Reported measurements

When Mg2GeRh5B2 (P4/mbm, Z = 2) is measured, the volume of the conventional unit cell is 252.3 Å³.